{"compound": "hexagonal CrNdGe3", "space_group": "P63/mmc, hexagonal", "method": "PBE", "V/N [A^3/atom]": 19, "observed": "volume 18.50 Å³/atom (295 K, diffraction)"}
{"compound": "tetragonal HgCdS2", "space_group": "P-4m2, tetragonal", "method": "LDA", "V/N [A^3/atom]": 24}
{"compound": "hexagonal NbGd2B6", "space_group": "P6/mmm, hexagonal", "method": "PBE", "V/N [A^3/atom]": 11}
{"compound": "trigonal InGaP2", "space_group": "P3m1, trigonal", "method": "PET-OMat-S (machine-learned potential)", "V/N [A^3/atom]": 24}
{"compound": "cubic Ir2LiSb", "space_group": "Fm-3m, cubic", "method": "r2SCAN", "V/N [A^3/atom]": 15}
{"compound": "tetragonal Pt2ThGe2", "space_group": "P4/nmm, tetragonal", "method": "r2SCAN", "V/N [A^3/atom]": 19}
{"compound": "trigonal TaHf2C3", "space_group": "P-3m1, trigonal", "method": "PBEsol", "V/N [A^3/atom]": 12}
{"compound": "cubic boron nitride", "space_group": "F-43m, cubic", "system": "at 2 GPa", "method": "PBE", "V/N [A^3/atom]": 6, "observed": "BN (F-43m) at ambient pressure: volume 5.91 Å³/atom (diffraction)"}
{"compound": "L1₂-ordered Pt3Ag", "method": "EAM (force field)", "V/N [A^3/atom]": 15, "observed": "volume 14.83 Å³/atom (diffraction)"}
{"compound": "orthorhombic Co3SiP5", "space_group": "Pmn21, orthorhombic", "system": "spin polarisation off", "method": "r2SCAN", "V/N [A^3/atom]": 13}
{"compound": "triclinic InTlSi2Se6", "space_group": "P1, triclinic", "method": "r2SCAN+rVV10", "V/N [A^3/atom]": 27}
{"compound": "tetragonal aluminum thiophosphate", "space_group": "P42/nmc, tetragonal", "method": "r2SCAN+rVV10", "V/N [A^3/atom]": 25, "observed": "AlPS4 (P222): volume 23.99 Å³/atom (diffraction)"}
{"compound": "MnFeRe2O8", "space_group": "Cm", "method": "r2SCAN+U", "V/N [A^3/atom]": 11}
{"compound": "orthorhombic MoScBiO6", "space_group": "Pca21, orthorhombic", "method": "r2SCAN", "V/N [A^3/atom]": 13}
{"compound": "K3NaH4", "space_group": "Pm-3m", "method": "PET-OMAD-S (machine-learned potential)", "V/N [A^3/atom]": 20}
{"compound": "MgCd3O4", "space_group": "Pm-3m", "method": "PET-OMAD-S (machine-learned potential)", "V/N [A^3/atom]": 12}
{"compound": "trigonal SnBiTe4", "space_group": "P-3m1, trigonal", "method": "r2SCAN+rVV10", "V/N [A^3/atom]": 34}
{"compound": "cubic cesium hexachlorogermanate", "space_group": "Fm-3m, cubic", "method": "PBEsol", "V/N [A^3/atom]": 30, "observed": "volume 29.56 Å³/atom (diffraction)"}
{"compound": "Hg2BrCl", "space_group": "P213", "method": "r2SCAN+rVV10", "V/N [A^3/atom]": 34}
{"compound": "B2NP", "space_group": "I-42d", "method": "SevenNet-0 (machine-learned potential)", "V/N [A^3/atom]": 8}
{"compound": "trigonal Ca2BaAs2", "space_group": "P-3m1, trigonal", "method": "PBEsol", "V/N [A^3/atom]": 32}
{"compound": "aluminum arsenide", "system": "+1% uniaxial deformation along [001]", "method": "PBE+D3", "remark": "doubtful", "V/N [A^3/atom]": 23, "observed": "unstrained AlAs (F-43m): volume 22.67 Å³/atom (diffraction)"}
{"compound": "KSbO3", "space_group": "R-3", "method": "r2SCAN+rVV10", "V/N [A^3/atom]": 15, "observed": "volume 15.11 Å³/atom (diffraction)"}
{"compound": "Li", "space_group": "Im-3m", "method": "LDA", "V/N [A^3/atom]": 19, "observed": "volume 21.61 Å³/atom (293 K, diffraction)"}
{"compound": "PaCCl", "space_group": "P4/nmm", "method": "r2SCAN+rVV10", "V/N [A^3/atom]": 18}
{"compound": "rhombohedral cesium hexachloroniobate(V)", "space_group": "R-3m, rhombohedral", "method": "r2SCAN+rVV10", "V/N [A^3/atom]": 29}
{"compound": "cubic thallium trifluoride", "space_group": "Fd-3m, cubic", "method": "r2SCAN", "V/N [A^3/atom]": 24, "observed": "TlF3 (Pnma): volume 12.40 Å³/atom (diffraction)"}
{"compound": "α-AlF3", "space_group": "R-3c", "system": "at 10 GPa", "method": "PBEsol", "V/N [A^3/atom]": 9, "observed": "AlF3 (R-3c) at ambient pressure: volume 10.92 Å³/atom (diffraction)"}
{"compound": "B2 ruthenium aluminide", "space_group": "Pm-3m, cubic", "system": "-3% isotropic strain within the (001) plane", "method": "PBE", "V/N [A^3/atom]": 13, "observed": "unstrained RuAl (Pm-3m): volume 13.39 Å³/atom (diffraction)"}
{"compound": "tetragonal Tl2PdNa", "space_group": "P4/mmm, tetragonal", "method": "r2SCAN", "V/N [A^3/atom]": 23}
{"compound": "calcium metagermanate perovskite", "space_group": "Pnma, orthorhombic", "method": "r2SCAN", "V/N [A^3/atom]": 10, "observed": "volume 10.32 Å³/atom (diffraction)"}
{"compound": "Cs2InBSe6", "space_group": "P1", "method": "r2SCAN+rVV10", "V/N [A^3/atom]": 32}